First-principles data

crystal; symmetry; method; V/N [Å3/atom]; experiment
Hf-Ta-Fe compound HfTaFe; I4mm; r2SCAN; 16.6; -
Na₄Er₃TmSe₈ (sodium erbium thulium selenide); R3̄m; r2SCAN+rVV10; 24.5; -
ThIrSb₃ (thorium iridium antimonide); Pbcm; r2SCAN; 25.1; -
Ti2MoAl5; Pmmm; PBEsol; 15.3; -
Ru2NiPdP2; P-4m2; PBEsol; 13.4; -
InTi₄N₅ (indium titanium nitride); P3̄m1; r2SCAN; 11.3; -
Nb-W-Pd compound NbWPd₂; Pmmm; PBEsol; 15.3; -
TiV2Mo9; Immm; vdW-DF3-opt2; 15.1; -
Tl₂ThCl₆ (thallium thorium chloride); P2₁/c; r2SCAN+rVV10; 31.4; -
antiperovskite InNi₃N; -; r2SCAN; 11.3; -
Sc-Rh-In compound Sc₃Rh₂In₃; P6̄2m; r2SCAN; 19.7; -
In₃BP₄; Imm2; PBEsol; 22.4; -
PbGe2O6; P42/mnm; r2SCAN; 10.8; -
Pb₆SSe₄Te; P3m1; rSCAN; 29.8; -
FeIrCl₆ (iron iridium chloride); P3̄1c; r2SCAN+U+rVV10; 22.4; -
BaAu2In2; C2/m; r2SCAN; 27.0; BaAu2In2 (Pnma): volume 25.51 Å³/atom (293 K, diffraction)